formula & space group & method & volume [Å³/atom] & observed \\
\hline
calcium scandate & Pnma, orthorhombic & r2SCAN meta-GGA & 11.7 & volume 12.20 Å³/atom (diffraction) \\
HfZrMoZn & P4mm, tetragonal & SevenNet-0 (machine-learned potential) & 19.0 & - \\
Mg2ZrAlB8 & P2/m, monoclinic & r2SCAN meta-GGA & 9.7 & - \\
Mo3S5Se & R3, rhombohedral & DFT-LDA & 17.8 & - \\
ScHfIrCu & F-43m, cubic & r2SCAN meta-GGA & 16.9 & - \\
Ti4AlC3 & P6_3/mmc, hexagonal & r2SCAN meta-GGA & 12.0 & - \\
Cs2Ag2VTe4 & C222, orthorhombic & r2SCAN+rVV10 & 35.0 & - \\
Mg2Cd3AgCu2 & C222 & vdW-DF-C09 & 17.0 & - \\